{"compound": "MnTiBr5", "space_group": "C2221", "method": "r2SCAN+U+rVV10", "crystal density [g/cc]": 4.36, "energy above the lowest-energy combination of other phases [meV atom⁻¹]": 46}
{"compound": "vanadium tin oxide VSn₃O₈", "space_group": "Immm, No. 71", "method": "HSEsol", "magnetic moment [μ_B/atom]": 0.08}
{"compound": "zirconium tin platinum selenide Zr₂SnPtSe₈", "system": "atomically thin sheet", "method": "GFN1-xTB (tight binding)", "calculated direct gap Eg,dir [eV]": 0.165}
{"compound": "barium niobium oxide BaNb₂O₅", "space_group": "Pmma, No. 51", "method": "r2SCAN, for the best-conducting or the mean polarisation", "lowest plasmon energy ħω_p (highest-conductivity or averaged polarization) [eV]": 1.96}
{"compound": "aluminum chloride", "space_group": "C2/m, No. 12", "system": "atomically thin sheet, 1 layer", "method": "r2SCAN+D4", "energy of cleavage [J/m2]": 0.16}
{"compound": "CrVAsO6", "space_group": "P42nm", "method": "r²SCAN", "largest site-resolved magnetic moment [μ_B]": 2.29, "spontaneous magnetization [T]": 0.00}
{"compound": "lanthanum yttrium selenide LaYSe₄", "space_group": "P4mm, No. 99", "method": "optB86b-vdW", "atomic volume [Å³ per atom]": 24.1}
{"compound": "potassium strontium zinc oxide K₂SrZn₂O₄", "space_group": "C2/m, No. 12", "method": "r²SCAN", "magnetic moment [μ_B/atom]": 0.00}
{"compound": "ferrous pyrophosphate", "space_group": "C2/m, No. 12", "method": "PBEsol+U+V (U and V by linear response)", "maximum atomic moment m_max within PBEsol+U+V [μ_B]": 3.46}
{"compound": "nickel gallium sulfide", "space_group": "P3̄m1, No. 164", "system": "atomically thin sheet, 1 layer", "method": "PBE+D2", "remark": "not the ground state", "largest on-site spin moment [μ_B]": 0.243}
{"compound": "iron aluminum germanide Fe₂AlGe", "space_group": "Fm3̄m, No. 225", "method": "r²SCAN", "E_form [eV/atom]": 0.03}
{"compound": "Nd₂SbTe₃", "space_group": "P4̄m2, No. 115", "method": "r2SCAN+rVV10", "range of the plasma energy ħω_p over all directions (highest minus lowest) [eV]": 5.29}
{"compound": "B1 rubidium bromide", "observed": "volume = 40.65 Å³/atom (diffraction)", "method": "PET-OMAD-S (machine-learned potential)", "atomic volume [Å³ per atom]": 40.1}
{"compound": "iridium oxide", "space_group": "P4₂/mnm, No. 136", "system": "+2.4% biaxial strain in the (001) plane", "observed": "unstrained IrO2 (P42/mnm): resistivity = 30 μΩ cm (295 K)", "method": "r²SCAN", "intrinsic resistivity at 300 K [micro-ohm cm]": 10.3}
{"compound": "Na2S", "space_group": "Pnma", "system": "element: Na, temperature: 600, vacancies: 2", "method": "PET-MAD, by classical dynamics", "log10 of the Na tracer diffusion coefficient (or its upper bound) at 600 K with 2% Na vacancies, from MD with a universal interatomic potential [cm²/s]": -5.93, "log₁₀ σ_Na (ionic, 600 K, 2% of Na sites vacant, universal-potential MD, value or upper limit) [S/cm]": -0.82}
{"compound": "TiAgAl₂ intermetallic", "space_group": "P4/mmm, No. 123", "method": "GGA-PBEsol", "elastic stiffness c13 [GPa]": 91.55, "elastic stiffness c33 [GPa]": 165.7, "elastic stiffness c44 [GPa]": 81.77, "ħω_p (directional average) [eV]": 4.416, "ħω_p,ab [eV]": 4.043, "Drude plasma energy ħω_p along the c axis [eV]": 5.081}